Simulation summary

r2SCAN+rVV10 shifted to the HSE06 gap gives AgCuIn₂Te₂Se₂ (space group C2) a real part of the refractive index for E ∥ b at 589 nm of 3.44, a refractive index for 589 nm light polarised parallel to the a-axis of 3.45 and a RI (λ = 589 nm, ⊥ ab plane) of 3.56.

r2SCAN+rVV10 predicts that Pbam Bi2Al4O9(001) on Pbca ZnSb(100) has a separation work of 0.63 J/m^2, a shortest interatomic distance across the interface of 2.00 Å and a potential step due to the interface dipole of -1.53 eV.

r2SCAN+U+rVV10 gives Zn₂MnSnO₆ (space group R3) a net spin moment of 0.30 μ_B/atom.

r2SCAN+rVV10 with HSE06 band edges gives P2/c Lu2WO6(001) on P3121 Te(10-10) an Ev(Lu₂WO₆) - Ev(Te) of -3.05 eV and an Ec(Lu₂WO₆) - Ec(Te) of 1.28 eV.

ensemble Monte Carlo (on r2SCAN's valleys corrected by HSE06, with an input set by hand) predicts that Ag2ZnSiS4 (space group Pc) (bands: hse06, direction: fastest, kelvin: 300, field: 100, length: 50, mass: 0.25) (remark: with an input chosen by hand) has a maximum of the electron velocity–field curve of 1.51 10⁷ cm/s, a field required for 90% of maximum electron velocity of 72 kV/cm, a field Ep at the maximum of the electron velocity-field characteristic of 96 kV/cm, an electron velocity roll-off from the peak field Ep to 2E_p of 33 %, an electron drift velocity under an applied field of 100 kV/cm of 1.51 10⁷ cm/s and a mean electron energy ⟨E⟩ (F = 100 kV/cm) of 0.338 eV.

HSE06+D3 gives trifluorosulfonium tetrafluoroborate ((SF₃)(BF₄)) (space group P-4) a cell volume per atom of 15.7 Å³/atom. As measured, (SF3)(BF4) (Pnma) has a volume of 13.77 Å³/atom (diffraction).

r2SCAN meta-GGA gives Cu₂Au₇Ga₂ (space group C2/m) an electron occupation of the 4p subshell per gallium atom of 2.5 and a barycentre of the filled part of the Ga 4p band referenced to the Fermi energy of -4.15 eV.

r2SCAN meta-GGA gives the 193Ir Mössbauer effect in CaTiTaIr₂ (space group I-4m2) an iridium isomer shift referenced to metallic iridium of 2.91 mm/s.